DFT results

- WSSe (Cm): HSE06+D3(BJ) calculated bandgap 1.27 eV; vs expt.: WSSe (P3m1): optical gap 1.89 eV (film, 1 layer, 4 K, reflectance contrast and photoluminescence)